We ran r2SCAN+rVV10 on monoclinic Y6SnAs2Se3 (C2/m, monoclinic) and found that its E_f is -1.8 eV atom⁻¹.
We ran HSE06 hybrid DFT on monoclinic Hg3SeTe2 (C2, monoclinic) (remark: doubtful: it includes the strain energy of another functional's geometry) and found that its E_f is -0.2 eV atom⁻¹.
We ran r2SCAN+rVV10 on monoclinic Na2Si2O5·10H2O (C2, monoclinic) and found that its E_f is -1.4 eV atom⁻¹.
When Al2SnO5 (P2/m) is calculated with r2SCAN meta-GGA, the E_f is -2.7 eV atom⁻¹.
When orthorhombic TiCl2F (Immm, orthorhombic) is calculated with r2SCAN+U+rVV10, the E_f is -2.5 eV atom⁻¹.
We ran r2SCANh on MnGaAlTe3Se (Pmn21) and found that its E_f is -0.7 eV atom⁻¹.
When PbScAuSe3 (P21/m) is calculated with PET-OMAD-S (machine-learned potential) (remark: doubtful: it relaxed to a cell whose proportions differ from the given one's by over 8%), the E_f is -0.9 eV atom⁻¹.
We ran DFT (PBEsol) on SrCoO6Cl (P312) and found that its E_f is -0.9 eV atom⁻¹.
We ran r2SCAN meta-GGA on orthorhombic intermetallic Zr6Fe2Zn (Immm, orthorhombic) and found that its E_f is 0.0 eV atom⁻¹.
When hexagonal NiCN2 (P6_3/mmc, hexagonal) is calculated with r2SCAN meta-GGA, the E_f is 0.0 eV atom⁻¹.
When monoclinic palladium copper antimonide (Pd6CuSb) (C2/m, monoclinic) is calculated with r2SCAN meta-GGA, the E_f is -0.2 eV atom⁻¹.
We ran DFT (PBEsol) on orthorhombic ordered Sc0.625Ga0.375N (Immm, orthorhombic) and found that its E_f is -1.3 eV atom⁻¹.
We ran r2SCAN meta-GGA on tetragonal intermetallic Rh6BeAl5 (P4/mmm, tetragonal) and found that its E_f is -1.1 eV atom⁻¹.
In the lab, ScAu2 (I4/mmm) shows a formation enthalpy of -250.2 kJ/mol (high-temperature direct synthesis calorimetry). When ScAu2 (I4/mmm) is calculated with HSE06 hybrid DFT, the E_f is -0.8 eV atom⁻¹.
When tetragonal intermetallic YbPdPtPb (P4/mmm, tetragonal) (1:1 superlattice) is calculated with HSE06 hybrid DFT (remark: doubtful: it includes the strain energy of another functional's geometry), the E_f is -0.5 eV atom⁻¹.
We ran r2SCAN+rVV10 on monoclinic AgGa4P3Se2 (C2/c, monoclinic) and found that its E_f is -0.5 eV atom⁻¹.